Crystal; Space group; Case; Theory; Remark; Result; lab value
wurtzite HgS; P63mc; -; AM05; -; "shear modulus (Hill average) 13.12 GPa; Young's modulus (Hill average) 36.62 GPa; elastic constant C11 78.89 GPa; elastic constant C12 54.33 GPa; elastic constant C13 43.54 GPa; elastic constant C33 84.76 GPa"; -
AgIn₅Se₄S₄; No. 111; -; r²SCAN+rVV10 shifted to the HSE06 gap; -; "refractive index at long wavelengths 2.54; electronic permittivity 6.45; refractive index at 589 nm 2.75; birefringence at long wavelengths 0.030; birefringence at 589 nm 0.210; onset of direct absorption at 1 per μm 1.43 eV"; -
MgRhZn; No. 38; -; PET-OMAD-S (machine-learned potential); -; volume 14 Å³/atom; -
ZnO–ZrO₂ glass (80 mol% ZnO, 20 mol% ZrO₂); -; -; r²SCAN with HSE06's shift; a learned potential made the glass; refractive index at 633 nm 2.054; -
LaPd₆Al; No. 123; -; r2SCAN; -; states at the Fermi level 0.39 per eV per atom; -
cubic perovskite SrFeO₃; -; -; PBEsol; -; volume 11 Å³/atom; -
BaMgP₂O₇; No. 14; at T = 300 K; r2SCAN; -; "lattice thermal conductivity within one 100 nm grain (a) 1.2 W/(m K); lattice thermal conductivity within one 100 nm grain (b) 1.5 W/(m K)"; -
LaPd; No. 63; -; r2SCAN; -; theoretical band gap 0.0 eV; -
NpO₂Br; No. 11; -; r²SCAN+rVV10; -; "layer thickness between outermost nuclei 7.49 Å; layer strain when freed 0.0 %; layer spacing in the crystal 10.08 Å; shortest contact between layers 3.84 Å"; -
C1b MnPtSn; -; -; r2SCAN; -; "elastic constant C44 36.12 GPa; largest spin moment on one atom 4.187 μB; Poisson's ratio (Hill average) 0.374; longitudinal speed of sound in a polycrystal 3.922 km/s; transverse speed of sound in a polycrystal 1.761 km/s; elastic Debye temperature 218.1 K"; ordered moment = 3.52 μB (cubic half-Heusler, for Mn, 2 K, powder neutron diffraction)
GdS₂; No. 14; -; HSE06 with independent particles; -; "electronic permittivity by independent particles on HSE06's bands 7.74; absorption coefficient at 193 nm on HSE06's bands 130.32 per μm"; -
Sc₅Pd₂As; No. 140; -; r2SCAN; -; volume 20 Å³/atom; -
Fe0.5Al0.5BO3; R-3c; random alloy; r²SCAN+U; -; formation energy -2.6 eV/atom; -
AgP₂ (100) surface; No. 14; top layer Ag, then P; r2SCAN; -; outer atoms move out from slab middle (Ag) -0.30 Å; -
Ga₂AlP₂As; No. 8; -; PBEsol; -; "lowest optical phonon at the zone centre (negative if imaginary) 63.88 cm⁻¹; mean electronic relative permittivity 10.54; long-wavelength refractive index (mean over directions) 3.246"; -
Ag₃AsO₄; No. 218; -3% biaxial strain parallel to (001); r2SCAN; -; "density 6.739 g/cm³; mean distance to the nearest neighbour 1.932 Å; shortest distance from O to its first shell of neighbours 1.709 Å; longest distance from O to its first shell of neighbours 1.709 Å; strain normal to the (001) plane 4.439 %"; unstrained Ag3AsO4 (P-43n): density = 6.657 g/cm³ (298 K)
Ba₂SiS₄; No. 40; Al on the Si site (AlSi), 1 in every 4 substituted; MACE-MPA-0 (machine-learned potential); -; substitution energy -0.6 eV; -
In₂O₃-Ga₂O₃-ZnO glass (molar ratio 36.2:21.3:42.5); -; -; r²SCAN+rVV10; a learned potential made the glass; "mean Born charge (Ga) 2.93 e; mean Born charge (In) 3.21 e; mean Born charge (O) -2.09 e; mean Born charge (Zn) 2.16 e"; -
BaS2; C2/c; Br on S's site, in the growth that favours it most; r²SCAN+rVV10 with HSE06 band edges; -; "formation energy with Fermi level at valence band top (charge +1) 0.07 eV; formation energy with Fermi level at valence band top (charge 0) 1.60 eV; formation energy with Fermi level at valence band top (charge -1) 3.31 eV"; -
Mg2ZnAl3; R-3m; -; r2SCAN; -; states at the Fermi level 0.42 per eV per atom; -
InSn₂Te₃; No. 71; -; r²SCAN+rVV10; -; "daylight through a 10 nm film 12 %; width of hyperbolic range 0.00 eV; mean interband ε2 from 800 to 2500 nm 33"; -
LaAu₂GaAl; No. 129; -; r2SCAN; -; theoretical band gap 0.0 eV; -
YCuTeS; P21/c; Te vacancy; DD-RSH-CAM; further charges may be stable; "transition level above valence band (+2/0) 0.68 eV; transition level below conduction band (+2/0) 0.49 eV"; -
Sr₄RuO₆; No. 167; -; r2SCAN; -; bulk modulus 106 GPa; -